DFT results

PET-OMat-S (machine-learned potential) predicts that a Zr_Sr center in tetragonal Al4Sr (I4/mmm) (1 of 5 replaced) has a substitution energy of 1.7 eV. DFT-LDA predicts that TiMo2Ga (Fm-3m) has an energy of formation of 0.0 eV/atom. DFT (PBEsol) predicts that trigonal GaSbBP3 (P3m1) has a volume of 19 Å³/atom. r2SCAN meta-GGA gives SrRh6Tl4 (P-6m2) a density of 11.67 g/cm³, a cohesive energy of 3.81 eV/atom and a states at Fermi level of 0.94 per eV per atom. r2SCAN meta-GGA predicts that MnRhAs (P-62m) has an energy of formation of -0.5 eV/atom. r2SCAN meta-GGA predicts that cubic AlIr6Co (Fm-3m) has a density of 18.67 g/cm³, an energy above competing phases of 87 meV/atom and a cohesive energy of 6.56 eV/atom. r2SCAN+D4 gives α-P4S4 a net moment of 0.0 μB/atom. DFT (PBEsol) predicts that tetragonal Co2RuNb (P4/mmm) (remark: without LO-TO splitting) has a top optical phonon of 240 cm-1. DFT-LDA predicts that cubic FeNbSb (F-43m) has a volume of 17 Å³/atom. HSE06 hybrid DFT gives trigonal ScYN2 (P3m1) (lattice fixed to that of YAlN2) a computed band gap of 3.9 eV. r2SCAN, from the optical spectrum predicts that cubic GaInPt (F-43m) has a plasma energy of the free electrons of 8.06 eV. r2SCAN+D3(BJ) predicts that hexagonal InTe (P63/mmc) has a computed smallest direct gap of 0.717 eV. When InTe (P63/mmc) is measured, the band gap is 2.1 eV (film, 1 layer, scanning tunnelling spectroscopy). r2SCAN meta-GGA predicts that trigonal Ca5N (P-3m1) has a density of 1.83 g/cm³, an energy above competing phases of 50 meV/atom, a cohesive energy of 2.93 eV/atom and a states at Fermi level of 0.68 per eV per atom. r2SCAN+U predicts that monoclinic LaCoAlCmO6 (Pm) has a volume of 11 Å³/atom. DFT (PBEsol) predicts that Cr3Si-type Nb3Sb has a bulk modulus of 188 GPa. PBE+D3(BJ) predicts that a sheet of rhombohedral BiSbTe3 (R3m) (2-layer) has a cleavage energy of 0.5 J/m2.